| compound | symmetry | case | experimental value | method | remark | result |
|---|---|---|---|---|---|---|
| LaMgIrZn2 | Imm2 | - | - | DFT (r2SCAN) | - | modulus of rigidity 31.5 GPa; E 82.9 GPa; Poisson's ratio ν 0.32; ρ 8.01 g/cm3; bulk modulus 74.9 GPa; universal anisotropy index A^U 0.20 |
| RbYO$_2$ | R$\bar{3}$m | O$_{\mathrm{i}}$ center | - | r2SCAN with HSE06 band edges | further charges may be stable | E(+/0) - E$_{VBM}$ 0.92 eV; E$_{CBM}$ - E(+/0) 4.24 eV; E(0/2-) - E$_{VBM}$ 3.25 eV; E$_{CBM}$ - E(0/2-) 1.91 eV |
| Hg$_3$AsS$_4$Cl | P6$_3$mc | - | optical gap = 2.41 eV (taken as an indirect gap, at room temperature, from a Tauc plot of absorption, on a single crystal) | revTPSS | - | calculated band gap 1.56 eV |
| MgRh$_4$ZnGa$_2$ | I$\bar{4}$m2 | - | - | SOGGA | doubtful: it includes the strain energy of another functional's geometry | energy measured from that of the P4/mmm ordering with an unlike-pair fraction of 100% 7.244 meV per atom |
| Zr5FeSn3 | P63/mcm | - | - | DFT (r2SCAN) | - | magnetization M 0.13 Bohr magnetons per atom |
| In$_4$W$_8$O$_{27}$ | Cmm2 | - | - | B3LYP | - | volume 14.8 Å³ per atom |
| Na$_3$CoO$_3$ | P$\bar{1}$ | - | - | hybrid DFT (HSE06) | - | optical dielectric constant 3.00; index of refraction (n) 1.73; optical anisotropy Δn 0.199; reflectivity below the band gap 0.072; electronic polarizability volume 9.08 Å³ per formula unit |
| Y$_5$BS$_4$ | I4/m | - | - | DFT (r2SCAN) | - | ħω_p 4.13 eV; rms electron group velocity at E$_F$ 7.11 ×10⁵ m/s; ρ$_0$ × λ 20.7 ×10⁻¹⁶ Ω m²; minimum plasma frequency 3.92 eV; largest principal plasma frequency 4.52 eV; product of resistivity and electron mean free path along the most favourable axis 17.5 ×10⁻¹⁶ Ω m² |
| KLi$_2$CuF$_8$ | P$\bar{1}$ | - | - | r2SCAN shifted to the HSE06 gap | - | n(0) 1.82; optical dielectric constant 3.31; 589 nm refractive index 2.01; long-wavelength birefringence 0.187; optical anisotropy Δn (589 nm) 0.243; energy at which direct absorption first reaches 1 per micrometre 1.81 eV |
| ordered CaMg$_{0.75}$Cd$_{0.25}$ | Im$\bar{3}$m | - | - | optB88-vdW | doubtful: it includes the strain energy of another functional's geometry | formation enthalpy -0.18 eV per atom |
| DyPS4 | I41/acd | - | - | r2SCAN shifted to the HSE06 gap | 4f levels left out | energy at which direct absorption first reaches 1 per micrometre 3.27 eV; calculated absorption edge offset above E$_g$ 0.06 eV; energy at which direct absorption first reaches 10 per micrometre 4.14 eV; direct optical absorption coefficient α at λ = 589 nm 0.00 per μm; ideal solar cell efficiency η (thickness L = 0.5 μm, direct absorption) 2.2 % |
| Ni9Al2Ge | P4/mmm | - | - | DFT (PBEsol) | - | D(E) averaged from about 0.4 eV below to about 0.4 eV above E$_F$ 0.927 states/eV per atom; spin polarisation near the Fermi level -17.86 %; largest on-site spin moment 0.218 Bohr magnetons |
| GaZrSbO$_6$ | P4$_2$nm | - | - | DFT (r2SCAN) | - | incompressibility 210 GPa |
| Ge$_2$WO$_7$ | Immm | - | - | r2SCAN+rVV10 | - | ρ 5.98 g/cm3; energy relative to competing phases 252 meV per atom; cohesion energy 5.47 eV per atom |
| FrHfCl14 | P1 | - | - | r2SCAN+rVV10 | - | saturation magnetisation μ_0M_s 0.024 T; P(E$_F$) -78 % |
| SrCa2Se3 | Immm | - | - | r2SCAN+rVV10 | - | incompressibility 51 GPa |
| Ag$_4$CuNi$_4$ | C2/m | - | - | DFT (PBEsol) | - | magnetization M 0.17 Bohr magnetons per atom |
| TiIr$_3$(110) (Pm$\bar{3}$m)/FeCo(110) (Pm$\bar{3}$m) interface | - | - | - | r2SCAN+rVV10 | - | ideal work of separation 5.12 J m-2; smallest cross-interface atomic separation 2.44 Å; work function difference (TiIr$_3$ minus FeCo) -0.27 eV |
| Ba$_2$NiPdO$_5$ | P$\bar{1}$ | - | - | r2SCAN+U | - | ρ 6.21 g/cm3; energy relative to competing phases 46 meV per atom |
| K$_2$Zn$_2$Be$_2$Si$_3$O$_{11}$ | Imma | - | - | DFT (r2SCAN) | - | ε(0) 7.0 |
| CsSrAsCl6 | P312 | - | - | r2SCAN+rVV10 | - | ⟨V$_{Bader}$⟩(Cs) 39.4 Å³; ⟨V$_{Bader}$⟩(Sr) 19.0 Å³; ⟨V$_{Bader}$⟩(As) 14.0 Å³; ⟨V$_{Bader}$⟩(Cl) 35.0 Å³ |
| Fe$_2$Pd$_9$Cu | P4/mmm | - | - | DFT (r2SCAN) | - | product of resistivity and electron mean free path along the least favourable axis 12.7 ×10⁻¹⁶ Ω m²; charge-current spin polarization P$_j$ 45 % |
| Ni$_5$RhGa$_2$ | Pbam | - | - | DFT (r2SCAN) | - | magnetization M 0.30 Bohr magnetons per atom |
| Fr$_2$PtSb$_2$ | Cmcm | - | - | r2SCAN+rVV10 | - | volume 40.0 Å³ per atom |